Calculated properties

When FeCl2F (Cc) is calculated with r2SCAN+U+rVV10, the volume is 18 Å³ per atom.
When a two-dimensional (2D) nanosheet of O1-nickel dioxide (3 monolayers) is calculated with PBE+D2, the cleavage energy is 0.4 J/m².
When Ba2AlH7 (C2/c) is calculated with r2SCAN meta-GGA, the volume is 14 Å³ per atom. As measured, it has a volume of 14.09 Å³/atom (diffraction).
When the Zr/AlN/GaN heterostructure under −2.4% strain with an 11-monolayer barrier and In in monolayer 2 of the channel is calculated with LDA (remark: planes in order from the GaN), the mean barrier height is 1.65 eV, the least buckling of a nitride plane is 0.58 Å, the depth of the electron gas is 3.42 Å and the subband splitting is 1.15 eV.
When wurtzite MgSe (P63mc) is calculated with DFT (PBEsol), the lowest optical phonon at the zone centre (negative if imaginary) is 53.79 cm⁻¹, the mean lattice thermal conductivity at 300 K is 16.03 W/(m K), the lattice thermal conductivity across the c axis at 300 K is 15.05 W/(m K), the lattice thermal conductivity along the c axis at 300 K is 17.99 W/(m K) and the mean lattice thermal conductivity at 300 K with a single isotope of each element is 17.08 W/(m K).
We ran r2SCAN meta-GGA on the Li-Mg-Pt-Zn compound LiMgPt3Zn (P4mm) and found that its energy of formation is -0.7 eV per atom.
When the Ce-Mg-Sn compound CeMgSn (Pnma) is calculated with r2SCAN meta-GGA, the density is 5.66 g/cm³.
When zinc blende aluminum phosphide (+1.6% strain applied along the [001] axis) is calculated with r2SCAN+D4, the hole mass (harmonic mean over directions) is 0.366 m_e, the energy relative to the unstrained cell is 1.536 meV/atom and the uniaxial stress, positive in tension is 1.552 GPa.
When the lutetium gallium aluminum silicide LuGaAlSi2 (P3m1) is calculated with r2SCAN meta-GGA, the volume is 19 Å³ per atom.
We ran r2SCAN+rVV10 on CCl8Zr (P-1) (without spin polarization) and found that its density is 2.44 g/cm³ and its cohesive energy is 3.62 eV/atom.
When HgTe (mercury telluride) (I-43d) is calculated with r2SCAN meta-GGA, the volume is 34 Å³ per atom. As measured, HgTe (F-43m) has a volume of 33.50 Å³/atom (diffraction).
When NiFeIO6 (P42nm) is calculated with r2SCAN+U, the density is 5.80 g/cm³ and the energy above competing phases is -46 meV/atom.
We ran DFT (PBEsol) on B2 RuZr (at 4 gigapascals) and found that its electron-phonon coupling constant λ is 0.171 and its electrons' mean free path at 300 K is 31.89 nm.
We ran SevenNet-0 (machine-learned potential) on B2 ruthenium aluminide (Pm-3m) ((001) biaxial strain, ε = +0.8%) and found that its energy relative to the unstrained cell is 1.246 meV/atom and its mean in-plane stress, positive in tension is 1.741 GPa.
When ZnPt(CN)4 (zinc tetracyanoplatinate) (P4_2/mcm) is calculated with r2SCAN+rVV10, the density is 3.20 g/cm³, the energy above competing phases is 269 meV/atom and the cohesive energy is 5.66 eV/atom.
We ran HSE06 hybrid DFT on the nickel molybdenum oxide NiMo2O6 (Pbcn) and found that its calculated least direct gap is 1.40 eV and its density is 5.92 g/cm³.
We ran DFT (PBEsol) on the O4SiSn(0 1 0) surface (Cmmm) (6.4 Å thick layer) and found that its mean distance to the nearest neighbour is 1.853 Å, its distance between the film's outermost nuclei is 5.817 Å and its shortest distance between two atoms is 1.741 Å.
When AlC2LiSi (P3m1) is calculated with r2SCAN meta-GGA, the net moment is 0.0 μB per atom.
We ran r2SCAN+rVV10 on CuO6Pb2Te (I4/m) and found that its energy of formation is -1.2 eV per atom.
We ran r2SCAN+rVV10 on HgAl2Se4 (Fd-3m) and found that its net moment is 0.0 μB per atom.
We ran HSE06 hybrid DFT on RbAuCl3 (C2/m) and found that its calculated band gap is 0.9 eV.
We ran r2SCAN meta-GGA on Co2Ni2Be (I4/mmm) and found that its largest atomic moment is 1.99 μB, its magnetisation is 0.00 T, its size of the spin polarisation at Fermi level is 0.0 % and its lead of parallel spins over the best other order is -12 meV per magnetic atom.
When a (1 0 3)-oriented surface of thorium nickel silicide ThNi2Si2 (I4/mmm) is calculated with RPBE, the adsorption energy of H by RPBE is -0.30 eV, the adsorption energy of CO by RPBE is -1.22 eV and the adsorption energy of H less that of CO by RPBE is 0.91 eV.
When fcc iridium (+5.4% shear, axes [001] and [110]) is calculated with SevenNet-l3i5 (machine-learned potential), the energy relative to the unstrained cell is 21.55 meV/atom and the shear stress is 8.775 GPa.
When HRuSiY (P4/nmm) is calculated with r2SCAN meta-GGA, the density is 6.09 g/cm³, the energy above competing phases is 59 meV/atom, the cohesive energy is 5.20 eV/atom and the states at Fermi level is 0.40 per eV per atom.
When the beryllium iron oxide BeFeO4 (I-4) is calculated with DFT (PBE), the largest atomic moment is 1.17 μB, the magnetisation is 0.00 T and the lead of parallel spins over the best other order is -14 meV per magnetic atom.
We ran the Bethe-Salpeter equation (on r2SCAN's bands) on FLi2NaS (P4/mmm) and found that its binding energy of the lowest singlet exciton by the Bethe-Salpeter equation is 0.769 eV, its height of the first bright exciton above the lowest singlet is 0.000 meV, its total oscillator strength of the first bright exciton is 8.62 per nm³, its best-polarised oscillator strength of the first bright exciton is 25.8 per nm³ and its height of the lowest singlet exciton above the lowest triplet is 351.0 meV.
We ran PBE+D3(BJ) on a two-dimensional (2D) nanosheet of BiSSbTe2 (parallel bilayer, Te-on-S stacking) and found that its binding energy of the two layers is 0.425 J/m².
When the sodium strontium nickel fluoride Na2SrNiF6 (Pc) (element: Na) is calculated with r2SCAN meta-GGA, the mean binding energy of the Na is 4.73 eV per atom, the mean voltage for removing all the Na is 4.73 V, the swelling with the Na, against the emptied crystal is 18.4 %, the energy above rivals with all the Na removed is 21 meV per atom and the specific energy as a cathode for Na is 827 Wh/kg.
When HgTlSi5As3 (P3m1) is calculated with r2SCAN+rVV10, the bulk modulus is 36 GPa.
We ran r2SCAN+rVV10 on the Fe-Pt-Al compound Fe3Pt2Al (Cmmm) and found that its net moment is 1.5 μB per atom.
When the Mo-Pt compound MoPt2 (Immm) is calculated with DFT (PBEsol) (remark: without LO-TO splitting), the top optical phonon is 186 cm⁻¹.